First-principles data

EAM (force field) run on tetragonal ordered Zr₀.₅Ti₀.₅ (P4/mmm) finished: average volume per atom = 20 Å³ per atom
r2SCAN run on tetragonal Co₅CuAl₄ (P4/mmm), at a pressure of 2.5 GPa finished: average volume per atom = 11 Å³ per atom
PBEsol run on tetragonal SrZnRhSn₂ (P4/nmm) finished: average volume per atom = 23 Å³ per atom
r2SCAN+rVV10 run on tetragonal AgMn₂SnSe₄ (I4̄2m) finished: average volume per atom = 27 Å³ per atom
BLYP+D3(BJ) run on rhombohedral SrCaNI (R3m) finished: average volume per atom = 24 Å³ per atom
r2SCAN+U run on rhombohedral Ni₃FeSn₂(PO₄)₆ (R3) finished: average volume per atom = 12 Å³ per atom
r2SCAN run on orthorhombic trimanganese silicide (Pmmn) finished: average volume per atom = 12 Å³ per atom [experiment: Mn3Si (Fm-3m): volume 11.71 Å³/atom (diffraction)]
r2SCAN+rVV10 run on trigonal NaInPaBr₆ (P3̄1c) finished: average volume per atom = 36 Å³ per atom
PET-MAD-S 1.6 (machine-learned potential) run on RuAl2 (Fddd), at 3 GPa finished: average volume per atom = 14 Å³ per atom
r2SCAN run on hexagonal W₂Fe₃Si (P6₃/mmc) finished: average volume per atom = 13 Å³ per atom
r2SCAN run on rhombohedral RhPd₃Pt₃ (R3̄) finished: average volume per atom = 15 Å³ per atom
r2SCAN run on tetragonal ZrNbRu₂ (P4/mmm) finished: average volume per atom = 17 Å³ per atom
HSE06 run on hexagonal copper(I) thiocyanate (P6₃mc) finished: average volume per atom = 18 Å³ per atom [experiment: CuSCN (Pbca): volume 16.53 Å³/atom (diffraction)]
r2SCAN run on Mn2As (P4/nmm) finished: average volume per atom = 16 Å³ per atom [experiment: volume 14.86 Å³/atom (diffraction)]
revPBE0 run on orthorhombic ordered Mg₀.₅Zn₀.₅Se (Pna2₁) finished: average volume per atom = 25 Å³ per atom
r2SCAN run on FeV2S4 (P1) finished: average volume per atom = 17 Å³ per atom
r2SCAN run on rhombohedral Sc₄Pt₂AgGa (R3̄m) finished: average volume per atom = 18 Å³ per atom
r2SCAN run on monoclinic PdPt₃S₄ (C2/m) finished: average volume per atom = 17 Å³ per atom
r2SCAN run on TlI-type AgCl (Cmcm) finished: average volume per atom = 20 Å³ per atom [experiment: AgCl (Fm-3m): volume 21.33 Å³/atom (diffraction)]
r2SCAN run on cubic Pr₃Pt₃Bi₄ (I4̄3d), treated as non-magnetic finished: average volume per atom = 26 Å³ per atom
r2SCAN run on Sr2PbV2O8 (R3m) finished: average volume per atom = 14 Å³ per atom
r2SCAN run on Sc3Co4Cu (R-3m) finished: average volume per atom = 14 Å³ per atom
r2SCAN run on tetragonal Ti₄MoRe₅ (P4/mmm) finished: average volume per atom = 15 Å³ per atom
PET-OMat-S (machine-learned potential) run on Si7Ge2Sn5 (R3m) finished: average volume per atom = 26 Å³ per atom